formula & space group & system & method & calculated band gap [eV] & observed \\
\hline
La3Ni2Pt2Ge4 & Immm & - & r2SCAN meta-GGA & 0.00 & - \\
Rb6I3Br2Cl & C2/m, #12 & - & HSE06 hybrid DFT & 4.87 & - \\
Bi1.75As0.25S3 & Pnma, #62 & random mixed crystal & HSE06 hybrid DFT & 2.05 & - \\
anti-K2NiF4-type Ca4Bi2O & - & start: HSE06 & G0W0@HSE06 with spin-orbit coupling & 1.52 & - \\
LuHPo & P-6m2, #187 & - & HSE06 hybrid DFT & 1.82 & - \\
Sc6TeSe3S2 & C2/m, #12 & - & r2SCAN meta-GGA & 0.00 & - \\
GeAs & R-3 & - & r2SCAN meta-GGA & 1.49 & GeAs (monoclinic layered, C2/m): band gap 0.8 eV (single crystal, 77 K, scanning tunnelling spectroscopy) \\
LaSc3Si3 & P-1, #2 & - & r2SCAN meta-GGA & 0.00 & - \\
Ba2Sb2O7 & P-1, #2 & - & r2SCAN meta-GGA & 2.34 & - \\
CsRbIn2Cl8 & I-4, #82 & - & HSE06 hybrid DFT & 5.19 & - \\
ZrCr2Al4 & I4/mmm & (101) surface, 11.8 Å film & HSE06 hybrid DFT & 0.00 & - \\
InGa6As6Sb & R3m & at 6 GPa & SOGGA & 0.00 & - \\